First-principles data

G0W0 from r2SCAN+U with spin-orbit coupling predicts that trirutile Ta2VO6 (start: r²SCAN+U) has a G0W0 band gap with spin-orbit coupling (r2SCAN+U starting point) of 1.00 eV and an energy separation between spin-up and spin-down CBMs from one-shot GW on r2SCAN+U with spin-orbit interaction of 0.00 eV.
r2SCAN+rVV10 predicts that C7H9BO3 (P21/c) has an energy above the ground-state hull of 189 meV atom⁻¹, an atomization energy per atom of 4.97 eV per atom and a density of 1.50 g/cc.
DFT-HSE06 gives the (10-1) facet of CoTi2O2(PO4)2 (P21/c) (outermost layer O, subsurface O, O, half a layer of P, O, O and Ti, from the bulk band edges) a surface electron affinity of 5.52 eV.
DFT-r2SCAN predicts that PrMg2Cu9 (P63/mmc) has a CIELAB lightness L* of 84, a redness (a*) of 7, a CIELAB b* (+ yellow, − blue) of 6 and a chroma C* of 9.
DFT-PBEsol gives Ba2Pt3AuSn4 (P-4m2) an enthalpy of formation of -0.77 eV per atom.
DFT-r2SCAN gives Ba2PdIn2 (C2/m) a shear modulus G of 11.2 GPa, an elastic modulus (E) of 30.0 GPa, a Poisson coefficient of 0.34, a density of 6.10 g/cc, a bulk modulus of 30.3 GPa and a universal anisotropy factor AU of 1.1.
r2SCAN+rVV10 gives Rb2TiIBr5 (I4mm) a shortest Ti–Br bond length of 2.50 angstrom, a shortest Ti–I bond length of 2.79 angstrom and a shortest Rb–I bond length of 3.72 angstrom.
r2SCAN+rVV10 predicts that Sr3Pu2HfAs6 (C2/m) has an As 4p orbital occupancy per atom of 4.1 and a mean energy of the filled arsenic 4p states measured from the valence band edge of -1.74 eV.
DFT-HSE06 predicts that electrons as charge carriers in cubic NdAlO3 has a Seebeck coefficient (1e+18 cm⁻³ doping, 900 K) of -581 μV/K, a Seebeck coefficient (1e+19 cm⁻³ doping, 900 K) of -384 μV/K, a Seebeck coefficient (1e+20 cm⁻³ doping, 900 K) of -196 μV/K and a Seebeck coefficient (1e+21 cm⁻³ doping, 900 K) of -62 μV/K.
r2SCAN+U+rVV10 predicts that KLiWBr6 (P-31c) has a magnitude of the W spin magnetic moment with spin-orbit coupling of 1.36 μB and a total spin magnetic moment with spin-orbit coupling of 1.94 μB per formula unit.
DFT-PBEsol predicts that TiAu5 (Cmmm) (at 15 GPa) has a lowest zone-center optical phonon frequency (negative if imaginary) of 75.21 1/cm.
DFT-HSE06 gives K2TaNbO6 (Imm2) an enthalpy of formation of -2.71 eV per atom.
DFT-r2SCAN gives B1 LaN a mean net atomic charge of La from Bader analysis of 1.81 e and a mean net atomic charge of N from Bader analysis of -1.81 e.
DFT-r2SCAN gives Sr2AuIn3 (Fmmm) a shortest Au–In bond length of 2.79 angstrom and a shortest Sr–In bond length of 3.45 angstrom.
DFT-HSE06 gives MoNiAs (P-62m) a theoretical electronic band gap of 0.00 eV.
DFT-r2SCAN predicts that Cu5Ag2 (C2/m) has a theoretical electronic band gap of 0.00 eV.
In the lab, MgSe (zinc blende, F-43m) at ambient pressure shows a band gap of 4.05 eV (300 K). r2SCANh predicts that zinc blende MgSe (F-43m) (at 1.5 GPa) has a theoretical direct gap Eg,dir of 4.018 eV.
r2SCAN+U+rVV10 gives TlCrBrCl2 (P4/mmm) an average imaginary part of the interband relative permittivity (800–2500 nm) of 3.4.
MACE-MPA-0 (machine-learned potential) predicts that ScMnRuGe2 (I-4m2) has a G_Hill of 43.80 GPa, a polycrystalline Young's modulus (Hill) of 117.5 GPa, a stiffness matrix element C11 of 150.7 GPa, a stiffness matrix element C12 of 117.6 GPa, a stiffness matrix element C13 of 93.26 GPa and a stiffness matrix element C33 of 207.6 GPa.
DFT-r2SCAN predicts that non-crystalline 93.6TiO2·6.4Nb2O5 (remark: a learned potential made the glass) has a static relative permittivity εr of 32.398.
DFT-r2SCAN gives CaP2 (P21/c) a bulk modulus divided by modulus of rigidity of 1.33, a longitudinal sound velocity of 5.30 km/s, a shear-wave speed cs of 3.25 km/s, an average sound velocity of 3.58 km/s, a characteristic Debye temperature Θ of 381 K and a κph,min of 0.83 W m⁻¹ K⁻¹.
DFT-HSE06 predicts that ordered GaSb0.875P0.125 (F-43m) has an enthalpy of formation of -0.25 eV per atom.
GLLB-SC predicts that ZnAlInS2Te2 (C2) has a theoretical direct gap Eg,dir of 1.861 eV.
DFT-r2SCAN predicts that Sr4ZnTi3O12 (Im-3m) has a shortest Ti–O bond length of 1.91 angstrom, a shortest Zn–O bond length of 2.01 angstrom and a shortest Sr–O bond length of 2.77 angstrom.
r2SCAN shifted to the HSE06 gap gives Ba2SrTeO6 (C2/m) a refractive index n (λ → ∞) of 1.87, a clamped-ion dielectric permittivity ε(∞) of 3.50, a n(589 nm) of 1.90, an optical anisotropy Δn in the long-wavelength limit of 0.013, a refractive-index anisotropy at 589 nm of 0.013 and an Abbe number Vd of 47.
DFT-HSE06 predicts that Rb2Li2PuO4 (C2/m) has a theoretical electronic band gap of 3.49 eV.
DFT-r2SCAN gives the (101) facet of Ti2Si (I4/mcm) (outermost layer Ti, subsurface Si) a surface energy of 2.26 J/m^2.
r2SCAN+SOC predicts that electrons as charge carriers in Ga2Al4O9 (P-3c1) has a Seebeck coefficient (1e+18 cm⁻³ doping, 900 K) of -513 μV/K, a Seebeck coefficient (1e+19 cm⁻³ doping, 900 K) of -317 μV/K and a Seebeck coefficient (1e+20 cm⁻³ doping, 900 K) of -138 μV/K.
DFT-r2SCAN predicts that Th2Au3Zn (Imm2) has a Th-site Vzz of 29.6 ×10²¹ V/m², a Th quadrupolar asymmetry parameter ηQ of 0.04, a Th quadrupolar coupling constant CQ (absolute value) of 2227 MHz, a highest Th NQR frequency of 668 MHz, a Zn-site Vzz of 10.1 ×10²¹ V/m² and a Zn quadrupolar asymmetry parameter ηQ of 0.04.
DFT-r2SCAN predicts that UIr2Si2 (I4/mmm) has an interband ε2 at 0.5 eV of 16, an interband ε2 at 0.75 eV of 18, an interband ε2 at 1 eV of 26, an interband ε2 at 1.25 eV of 45, an interband ε2 at 1.5 eV of 27 and an interband ε2 at 2 eV of 21.
r2SCAN+rVV10 gives PuP2S6 (P42/m) a conduction-band density-of-states effective mass of 9.5 m₀, an effective DOS Nc (T = 300 K) of 7.4e+20 cm^-3, an energy separation to the next conduction band of the same spin of 0.01 eV, a hole effective mass of 3.6 m₀, a mh* (DOS) of 3.2 m₀ and a valence band effective density of states Nv at 300 K of 1.5e+20 cm^-3.
As measured, MgTiO3 (R-3) has a bulk modulus of 161 GPa (single crystal, high-pressure single-crystal X-ray diffraction). HSE06+D3 predicts that geikielite (MgTiO3) (R-3) has a bulk modulus B0 of 193 GPa.